La2Sc4Sn3O2 (space group I4/mmm) by DFT (r2SCAN) → DOS(EF) 0.33 per eV per atom
Sc5IrAg4 (space group P4/mmm) by DFT (r2SCAN) → bulk modulus B0 100 GPa
RbAgLa2Br8 (space group P2/m) by r²SCAN+rVV10 → average electron effective mass 26.00 m_0
TiAlB4 (space group P6/mmm), 1 + 1 superlattice by M11-L → average DOS within approximately ±0.4 eV of the Fermi level 0.247 states/eV per atom
amorphous In73W17Al10 oxide by r²SCAN+rVV10 (remark: a learned potential made the glass; this method failed its lab check; its conductivities tend to be low) → κAF(300 K) 0.680 W/mK, thermal diffusivity at 300 K 0.286 mm²/s
ZnBeSe2 (space group Pmn21), mobile holes (h⁺) by r²SCAN + SOC → thermoelectric power at 300 K and a carrier density of 1e+18 cm⁻³ 447 μV/K, thermoelectric power at 300 K and a carrier density of 1e+19 cm⁻³ 255 μV/K, thermoelectric power at 300 K and a carrier density of 1e+20 cm⁻³ 100 μV/K, thermoelectric power at 300 K and a carrier density of 1e+21 cm⁻³ 38 μV/K
YB2C2 (space group Pbam), spin-orbit: if heavy by isotropic Eliashberg theory in r²SCAN → superconducting critical temperature Tc (isotropic Migdal–Eliashberg, r2SCAN, with any spin–orbit coupling correction) 0.2 K
K4OBr2 (space group I4/mmm) by hybrid DFT (HSE06) → length of lattice vector a 5.180 Å, c 16.63 Å, crystal density 2.472 g/cm³, average distance from each atom to its closest neighbor 2.792 Å, shortest interatomic distance 2.556 Å; vs lab value: a = 5.145, c = 16.527 Å (anti-K2NiF4 type)
Cs2CeI4Cl2 (space group C2/m) by r²SCAN+rVV10 → principal EFG component Vzz at the Cs site -1.91 ×10²¹ V/m², cesium electric field gradient (EFG) asymmetry parameter 0.78, modulus of the cesium nuclear quadrupole coupling e²Qq/h 0.158 MHz, highest NQR transition frequency for Cs 0.032 MHz, principal EFG component Vzz at the Ce site -12.6 ×10²¹ V/m², cerium electric field gradient (EFG) asymmetry parameter 0.17
lithium nitridoferrate(II) (space group P-1) by DFT (r2SCAN) → averaged Li self-IFC 70 N/m, averaged Fe self-IFC 285 N/m, averaged N self-IFC 198 N/m
Tl2OsI2Br4 (space group C2/m) by r²SCAN+rVV10 → average electron effective mass 1.70 m_0
RhPt7 (space group Fm-3m) by DFT (r2SCAN) → crystal density 20.13 g/cm³, energy relative to competing phases 9 meV per atom, E_coh per atom 5.65 eV/atom, DOS at the Fermi level 1.40 per eV per atom
Ba2BiNbO6 (space group R-3) by DFT (r2SCAN) → optical dielectric constant 5.46, optical refractive index 2.34, optical birefringence 0.019, below-gap reflectance 0.161, electronic polarizability 22.5 Å³ per formula unit, frequency of the highest polar LO mode 646 cm-1
Ge3SeS2 (space group P21/m) by r²SCAN + SOC (remark: The undoped crystal's own electrons and holes change the coefficient by 10 μV/K or more up to 10¹⁸ per cm³ at 600 K and up to 10¹⁹ at 900 K, and the second set's often at heavier doping and lower temperature too. Those values, of which some even have their sign reversed, hang on the gap, and on giving electrons and holes the same relaxation time. r2SCAN usually makes a gap too narrow. HSE06 gives these bands a gap of 0.88 eV) → undoped electrical conductivity over relaxation time at 300 K 1.6e-05 ×10¹⁸ per Ω m s, undoped electrical conductivity over relaxation time at 600 K 0.016 ×10¹⁸ per Ω m s, undoped electrical conductivity over relaxation time at 900 K 0.20 ×10¹⁸ per Ω m s
Rb2Ga2As2O7 (space group P-3m1) by DFT (r2SCAN) → average volume per atom 18.2 Å3/atom
Ta5Cr (space group C2/m) by DFT (r2SCAN) → bulk modulus B0 202 GPa
NiPd2B (space group Pmma) by DFT (r2SCAN) → ωp 4.19 eV, Fermi velocity vF (rms) 4.24 ×10⁵ m/s, resistivity–mean free path product (ρλ) 12.7 ×10⁻¹⁶ Ω m², smallest principal plasma frequency 3.40 eV, Drude plasma energy (maximum over directions) 4.64 eV, ρλ product along the best axis 10.3 ×10⁻¹⁶ Ω m²
Tm3Pt4 (space group R-3) by DFT (r2SCAN) → shortest Tm–Pt bond length 2.81 Å, dNN(Pt–Pt) 2.82 Å
Na2Sr10Zn12O22(O2) (space group P1), (110)-oriented surface by DFT (r2SCAN) (remark: perhaps lowered by a distortion) → surface energy γ 0.79 J/m2
Ti6MnSb (space group Pm-3), double counting: fixed, bands: pbesol, kelvin: 600 by PBEsol+DMFT at 600 K with a fixed double counting → spectral weight on magnetic ions normalised to the total at the poorer edge of the DMFT energy gap, assigned 0 if there is no gap or a broad band sets it 0.00 %
Ti6VFe5N2 (space group R-3m) by DFT (r2SCAN) → modulus of elasticity in shear 111 GPa, Young's modulus 275 GPa
Pt(111) (Fm-3m) on GaS(0001) (P63/mmc) by r²SCAN+rVV10 (remark: this method failed a lab check: work of separation) → work of separation 0.757 J/m2
BaIn2Se4 (space group Cccm) by hybrid DFT (HSE06) → theoretical minimum vertical gap between the valence and conduction bands 2.83 eV, bandgap calculated with spin–orbit coupling (SOC) 2.68 eV, theoretical direct band gap with SOC 2.68 eV; vs lab value: BaIn2Se4 (Fddd): band gap = 2.62 eV (single crystal, 11 K, optical energy gap)
V3Mn4Si (space group R-3m), +2% strain applied along the [1-100] axis by DFT (PBEsol) → c 19.50 Å, crystal density 7.350 g/cm³, average distance from each atom to its closest neighbor 2.416 Å, shortest bond length from V to its first coordination sphere 2.399 Å, longest center-to-vertex distance in the V coordination polyhedron 2.880 Å, average strain perpendicular to the loading direction -0.579 %
Ba2YGaS5 (space group P-1) by r²SCAN+rVV10 → effective electron mass along a direction 2° from [010] 0.37 m_0, electron mass in a direction 9° away from the perpendicular to the b–c plane 0.65 m_0, electron m* at 10° relative to the a–b plane normal 1.2 m_0
Li2YPO (space group P4/mmm) by DFT (r2SCAN) → principal EFG component Vzz at the Li site -0.35 ×10²¹ V/m², lithium electric field gradient (EFG) asymmetry parameter 0.17, modulus of the lithium nuclear quadrupole coupling e²Qq/h 0.336 MHz, highest NQR transition frequency for Li 0.169 MHz, principal EFG component Vzz at the Y site -8.16 ×10²¹ V/m², yttrium electric field gradient (EFG) asymmetry parameter 0.00
NdCu9Al2 (space group I41/amd) by DFT (r2SCAN) → reflectance (λ = 450 nm) 56 %, reflectance (λ = 550 nm) 60 %, reflectance (λ = 633 nm) 73 %, reflectance (λ = 650 nm) 75 %
Sc5TiRh6 (space group Cmmm) by DFT (r2SCAN) → E_f -1.02 eV/atom
KP2TeO8 (space group P-3) by hybrid DFT (HSE06) → theoretical minimum vertical gap between the valence and conduction bands 2.88 eV, bandgap calculated with spin–orbit coupling (SOC) 1.14 eV
Cu2HgSnSe3S (space group Cm), Er_Hg defect by hybrid DFT (HSE06) (remark: 4f levels left out) → (0/+) charge transition level above the VBM 0.41 eV, (0/+) charge transition level below the CBM 0.00 eV
Sr2Pt4AuSb3 (space group P-4m2) by DFT (r2SCAN) → average volume per atom 22.8 Å3/atom
Ge3SiO8 (space group P3221), V_O defect, Wyckoff 6c, x = 0.19, y = 0.55, z = 0.92, in the chemical potential limit that most favors the defect by r²SCAN with HSE06 band edges (remark: further charges may be stable) → formation energy with the Fermi level at midgap 0.54 eV